formula; space group; case; method; remark; result; experiment
MnCa2I6; P-31m; two-dimensional crystal, thickness of 2 layers; HSEsol; -; calculated band gap 4.1 eV; -
hexagonal cesium nickel trifluoride; P63/mmc; -; r²SCAN+U; -; average volume per atom 18 A^3/atom; volume 17.60 Å³/atom (diffraction)
Ti3PdTe6; R-3; -; r2SCAN; -; "Te 5p electron count per atom (filled states) 4.4; tellurium 5p band centre (filled states only, Fermi level at zero) -3.30 eV"; -
Zn4P6N12S; I-43m; uniaxially strained by -4.5% along [111], zero transverse strain; PBEsol; doubtful; hole conductivity effective mass (directional harmonic mean) 1.640 m_0; -
nickel selenite; Pnma; -; r²SCAN+U shifted to the HSE06 gap; -; "photon energy at which the direct absorption coefficient reaches 1 μm⁻¹ 4.62 eV; calculated optical absorption onset relative to E_g 0.20 eV; photon energy at which the direct absorption coefficient reaches 10 μm⁻¹ 4.80 eV; coefficient of direct absorption for 589 nm light 0.00 per μm; ideal PCE at 0.5 μm absorber thickness (direct transitions only) 0.0 %"; -
HfLa2N2Te2; I4/mmm; -; r2SCAN; -; "distance between the nearest hafnium and nitrogen atoms 2.16 Å; distance between the nearest lanthanum and nitrogen atoms 2.76 Å; distance between the nearest hafnium and tellurium atoms 3.00 Å"; -
Zn7Au4Ba3; C2/m; -; r2SCAN; -; C46 1.1 GPa; -
Zn4SeS3; R3m; interstitial Se; r²SCAN with HSE06 band edges; -; "(2+/+) double donor level above the valence band 0.09 eV; (2+/+) double donor level below the conduction band 2.63 eV; (+/0) donor level above the valence band 0.40 eV; donor ionization energy (+/0) 2.32 eV"; -